| Formula | Symmetry | System | Theory | Remark | Result | experiment |
|---|---|---|---|---|---|---|
| Ba4Se3S | R-3m | at 300 K | r2SCAN+rVV10 | - | frequency below which heat is carried in 100 nm grains (50%) 60 cm-1; frequency below which heat is carried in 100 nm grains (90%) 97 cm-1 | - |
| CaMnC2O6 | P-3, No. 147 | - | r2SCAN+U, with HSE06's ε∞ | - | static permittivity 7 | - |
| MnRbI2Br | I4cm, No. 108 | - | r2SCAN+U+rVV10 | - | energy above hull 53 meV/atom; density 4.35 g/cm³; formation energy with spin-orbit coupling -1.262 eV/atom | - |
| C4H4N2O10V4Zn | Cmcm, No. 63 | - | r2SCAN+rVV10 | - | energy above hull 130 meV/atom; cohesive energy 5.47 eV/atom; density 3.00 g/cm³ | - |
| Cu2IrO5 | C2/c | - | r²SCAN | - | resistivity times mean free path along worst axis 78.7 ×10⁻¹⁶ Ω m² | - |
| ThOSe | P4/nmm, No. 129 | - | HSE06+D3 | - | calculated least direct gap 1.39 eV | band gap 1.65 eV (single crystal, single-crystal optical absorption) |
| Mg-Ni compound Mg5Ni | P4/mmm, No. 123 | (110) face, film 8.8 angstroms in thickness | r2SCAN+rVV10 | - | work function 3.8 eV | - |
| MgMnIn4S8 (magnesium manganese indium sulfide) | R3m, No. 160 | - | r²SCAN | - | rms displacement at 298 K (Mg, c) 0.106 Å; rms displacement at 298 K (Mg, perpendicular to c) 0.108 Å; rms displacement at 298 K (Mn, c) 0.100 Å; rms displacement at 298 K (Mn, perpendicular to c) 0.129 Å; rms displacement at 298 K (In, c) 0.111 Å; rms displacement at 298 K (In, perpendicular to c) 0.105 Å | - |
| CsCe2Br7 (cesium cerium bromide) | Pnma, No. 62 | - | r2SCAN+U | - | field gradient Vzz (Cs) 3.34 ×10²¹ V/m²; field gradient's asymmetry (Cs) 0.11; quadrupole coupling size (Cs) 0.277 MHz; highest NQR line (Cs) 0.059 MHz | - |
| RuCu2EuSr2O8 | P4/mmm, No. 123 | - | r2SCAN+U | - | quadrupole coupling size (Cu) 57.7 MHz; highest NQR line (Cu) 28.9 MHz; field gradient Vzz (Ru) -13.3 ×10²¹ V/m²; field gradient's asymmetry (Ru) 0.00; quadrupole coupling size (Ru) 148 MHz; highest NQR line (Ru) 44.5 MHz | - |
| hexagonal Pt2Si | - | holes | r2SCAN+SOC | The undoped crystal's own electrons and holes change the coefficient by 10 μV/K or more up to 10²¹ per cm³ at 300 K, up to 10²¹ at 600 K and up to 10²¹ at 900 K, and the second set's often at heavier doping and lower temperature too. Those values hang on the overlap, and on giving electrons and holes the same relaxation time. HSE06 gives these bands no gap | Seebeck coefficient at 600 K (doping 1e+18 per cm³) 14 μV/K; Seebeck coefficient at 600 K (doping 1e+19 per cm³) 14 μV/K; Seebeck coefficient at 600 K (doping 1e+20 per cm³) 14 μV/K; Seebeck coefficient at 600 K (doping 1e+21 per cm³) 13 μV/K | - |
| Ca-Ag-Au compound Ca3Ag2Au2 | Cmmm, No. 65 | - | r²SCAN | - | shear modulus 12.8 GPa; Young's modulus 35.2 GPa; Poisson ratio 0.38; density 7.09 g/cm³; hydrostatic bulk modulus 46.6 GPa; universal anisotropy index 3.2 | - |